Computed values

r²SCAN gives Ga substituting for Ge in Ca3PdAl3Ge2 (space group P31m) (1 in 6) a density of states within about 0.4 eV of the Fermi level of 0.385 states/eV per atom.
r²SCAN predicts that LaAg (space group Pnma, orthorhombic) has a volume of 28.7 Å³ per atom. As measured, LaAg (Pm-3m) has a volume of 26.58 Å³/atom (diffraction).
vdW-DF3-opt2 gives NbTe₃ (space group P2₁/m, monoclinic) a volume of 27.0 Å³ per atom.
AM05 predicts that Ru₂RhAl₃ (space group P4/mmm, tetragonal) has a volume of 13.2 Å³ per atom.
r²SCAN gives ZnSiAs₂ (space group R3m, rhombohedral) (at a temperature of 600 K) a frequency below which heat is carried (50%) of 51 cm-1 and a frequency below which heat is carried (90%) of 129 cm-1.
GGA-PBEsol gives CsNa₂InCl₆ (space group R3, rhombohedral) a mean electron effective mass of 0.71 electron masses.
r²SCAN+rVV10 gives C₂H₁₀Ce₂F₁₀N₂ (space group C2/c, monoclinic) an energy above hull of 97 meV/atom, a cohesive energy of 4.54 eV/atom and a density of 3.68 g/cm³.
r²SCAN with HSE06 band edges predicts that a film of SrSi on Si(001), with Ca segregation (remark: this method failed its lab check) has an electron barrier of 0.38 eV and a hole barrier of 0.74 eV.
r²SCAN+rVV10 predicts that Pd₃P₂S₈ (space group P-3m1, trigonal) has a rms displacement along one axis at 298 K (Pd) of 0.114 Å, a rms displacement along one axis at 298 K (P) of 0.118 Å and a rms displacement along one axis at 298 K (S) of 0.133 Å.
r²SCANh predicts that Na₂Ba₂Ag₂Pb₃Bi₂Te₇ (space group P3m1, trigonal) has a density of 6.39 g/cm³ and an energy above competing phases of 92 meV/atom.
r²SCAN+U gives CaCoTe2O8 (space group Cmmm) an electrons per atom (filled shells, O 2p) of 5.1 and a band centre from the valence band top (filled shells, O 2p) of -3.06 eV.
mBEEF gives BaAu₂Ga₂ (space group I4/mmm, tetragonal) (under uniaxial strain of +2.25% in the [001] direction, other dimensions fixed) a density of states within about 0.2 eV of the Fermi level of 0.510 states/eV per atom, an energy relative to the unstrained cell of 3.288 meV/atom and a uniaxial stress, positive in tension of 1.582 GPa.
r²SCAN gives Ca2Pt4CuGe3 (space group P-4m2) a formation energy of -0.79 eV per atom.
r²SCAN+rVV10 and r²SCAN predicts that Ag2MgSnSe4 (space group I-42m) has a mean electronic permittivity of 7.60.
r²SCAN gives KGe₃TaO₉ (space group P-6c2, hexagonal) a distance to the next valence band of 0.02 eV.
r²SCAN gives MnFeRu₄Ga₂ (space group P4/mmm, tetragonal) a net magnetic moment of 0.00 μB per atom.
r²SCAN+rVV10 gives Ba₄AuAsO (space group Cmcm, orthorhombic) a formation energy of -1.48 eV per atom.
r²SCAN gives Bi₂MgO₄ (space group C2/m, monoclinic) a mean on site force constant (Bi) of 237 N/m, a mean on site force constant (Mg) of 136 N/m and a mean on site force constant (O) of 149 N/m.
r²SCAN+rVV10 gives millerite (NiS) (space group R3m) a volume of 13.6 Å³ per atom. Measurements on NiS (R3m) find a volume of 14.02 Å³/atom (diffraction).
HSE predicts that Na₂OsF₆ (space group P-31m, trigonal) has a computed band gap of 2.29 eV.
r²SCAN predicts that FePdPtAg (space group P4mm, tetragonal) has a field gradient Vzz (Fe) of -0.74 ×10²¹ V/m², a field gradient's asymmetry (Fe) of 0.00, a field gradient Vzz (Pd) of 1.52 ×10²¹ V/m², a field gradient's asymmetry (Pd) of 0.00, a quadrupole coupling size (Pd) of 24.2 MHz and a highest NQR line (Pd) of 7.27 MHz.
HSE06+SOC gives Cu₂InGaS₄ (space group I-42m, tetragonal) a undoped Seebeck coefficient (900 K) of -468 μV/K.
r²SCAN predicts that BaLuCuS3 (space group Cmcm) has an energy above hull of 0.0 meV/atom, a cohesive energy of 5.14 eV/atom and a density of 5.83 g/cm³.
PET-OMat-S (machine-learned potential) gives PdNi5Te6Se2 (space group R3m) (at 2 GPa) a volume of 21.0 Å³ per atom.
r²SCAN gives W2Co5Rh (space group Amm2) a plasma frequency of 2.19 eV, a rms Fermi velocity of 1.97 ×10⁵ m/s, a resistivity times mean free path of 22.4 ×10⁻¹⁶ Ω m², a lowest plasma frequency of 2.01 eV, a highest plasma frequency of 2.31 eV and a resistivity times mean free path along best axis of 19.5 ×10⁻¹⁶ Ω m².
r²SCAN predicts that Hf₃MoC₄ (space group R-3m, rhombohedral) has an elastic constant (C11) of 530 GPa, an elastic constant (C12) of 127 GPa, an elastic constant (C13) of 149 GPa, an elastic constant (C33) of 525 GPa, an elastic constant (C44) of 212 GPa and an elastic constant (C14) of -16.9 GPa.
r²SCAN+U and HSE06 gives ZnCoTeO6 (space group P-31c) a strongest infrared line of 448 cm-1, a strongest infrared line's intensity of 2577 km/mol, a total infrared intensity of 6334 km/mol and a highest polar longitudinal frequency of 733 cm-1.
r²SCAN+SOC predicts that holes in SnGeS2 (space group Pmc21) (remark: The undoped crystal's own electrons and holes change the coefficient by 10 μV/K or more up to 10¹⁸ per cm³ at 900 K, and the second set's often at heavier doping and lower temperature too. Those values hang on the gap, and on giving electrons and holes the same relaxation time. r2SCAN usually makes a gap too narrow. HSE06 gives these bands a gap of 1.28 eV) has a Seebeck coefficient at 900 K (doping 1e+18 per cm³) of 626 μV/K, a Seebeck coefficient at 900 K (doping 1e+19 per cm³) of 477 μV/K, a Seebeck coefficient at 900 K (doping 1e+20 per cm³) of 292 μV/K and a Seebeck coefficient at 900 K (doping 1e+21 per cm³) of 148 μV/K.
HSEsol gives Mg₄GeSe₅ (space group I4/m, tetragonal) a mean electron effective mass of 0.15 electron masses.
HSE gives Cd3HgSe4 (space group I-42m) a lowest optical phonon at the zone centre (negative if imaginary) of 36.33 cm⁻¹.
r²SCAN predicts that ScNbC₂ (space group P6₃/mmc, hexagonal) has a reflectance (450 nm) of 38 %, a reflectance (550 nm) of 45 %, a reflectance (633 nm) of 49 % and a reflectance (650 nm) of 51 %.
r²SCAN predicts that MgNi₂Pd₉Te₂ (space group Pm, monoclinic) (remark: the magnetic order is undecided) has a largest atomic moment of 1.20 μB, a magnetisation of 0.15 T, a size of the spin polarisation at Fermi level of 42 % and a lead of parallel spins over the best other order of 1 meV per magnetic atom.